DFT results

Formula; Space group; experiment; Method; Result
VCoNaSe3; P2_1/m; -; r²SCAN; "site moments (Co) 2.05 μB; site moments (V) -1.56 μB"
GaZr3; Pm-3n; -; r²SCAN; site moments (Zr) 0.04 μB
InZn2Ca5; I4/mcm; -; r²SCAN; site moments (In) 0.09 μB
IrFe2W; I-4m2; -; r²SCAN; "site moments (W) -0.47 μB; site moments (Ir) 0.06 μB"
FeCaSrO4; I4mm; -; r2SCAN+U; site moments (Fe) 3.45 μB
SrY6OsBr12; R-3; -; r2SCAN+rVV10; "site moments (Y) 0.10 μB; site moments (Os) -0.10 μB"
HfMnRuIr; F-43m; -; r²SCAN; "site moments (Hf) -0.05 μB; site moments (Mn) 3.90 μB; site moments (Ru) 0.28 μB; site moments (Ir) 0.24 μB"
TiCaRbF6; Imma; -; r2SCAN+U; site moments (Ti) 0.70 μB
MnF5; Pnma; -; r2SCAN+rVV10; site moments (Mn) 1.66 μB
GaRhMg2Ba; P4/mmm; -; r²SCAN; "site moments (Ba) 0.08 μB; site moments (Rh) 0.04 μB"
Ni6CoV; Amm2; -; r²SCAN; "site moments (V) -0.88 μB; site moments (Co) 1.71 μB"
PuSrKF6; P-31c; -; r²SCAN; site moments (Pu) 4.39 μB
Fe2Pd5Pt5; C2/m; -; r²SCAN; site moments (Fe) 3.54 μB
AmMnO3; Pnma; -; r2SCAN+U; "site moments (Mn) -3.33 μB; site moments (Am) 5.41 μB"
awaruite (Ni3Fe); -; ordered moment = 2.97 μB (Cu3Au type, for Fe, ordered, neutron diffraction), ordered moment = 0.62 μB (for Ni, reduced to 0 K); r²SCAN; "site moments (Fe) 3.19 μB; site moments (Ni) 0.81 μB"
NaAlCrF6; Imma; -; r2SCAN+U; site moments (Cr) 3.11 μB
NpP2O7; Pa-3; -; r²SCAN; site moments (Np) 2.60 μB
elpasolite CrKCs2F6; -; -; r2SCAN+U; site moments (Cr) 2.42 μB
Fe5WV6; Immm; -; r²SCAN; site moments (W) 0.47 μB
Cu5Pd4Fe; P4/mmm; -; r²SCAN; site moments (Fe) 3.17 μB
Rh3PdPt4; I4/mmm; -; r²SCAN; "site moments (Pd) 0.31 μB; site moments (Pt) 0.36 μB"
InAu6Mn2; C2/m; -; r²SCAN; site moments (Mn) 4.23 μB
BaSbTeO6; P312; -; r²SCAN; "site moments (Te) 0.09 μB; site moments (O) 0.08 μB"
quadruple perovskite CaCu3Fe4O12; Im-3; -; r2SCAN+U; site moments (Cu) 0.09 μB
Co3Ni; Cmmm; -; r²SCAN; site moments (Ni) 0.75 μB
Np2RbSbS8; Cm; -; r2SCAN+rVV10; site moments (Np) 2.93 μB
VUCsCl6; P312; -; r2SCAN+U+rVV10; "site moments (U) 2.68 μB; site moments (V) -2.49 μB"
U2CeO6; P-3m1; -; r2SCAN+U; "site moments (Ce) 0.59 μB; site moments (U) 1.47 μB"
OsMgLaO6; P312; -; r²SCAN; site moments (Os) 0.47 μB
NaYbCO3F2; Pnma; -; r²SCAN; site moments (Yb) 0.94 μB
Nb5MnRu10B4; P4/m; -; r²SCAN; site moments (Mn) 3.47 μB
Fe2Ge; I4/mmm; -; r²SCAN; "site moments (Fe) 2.73 μB; site moments (Ge) -0.05 μB"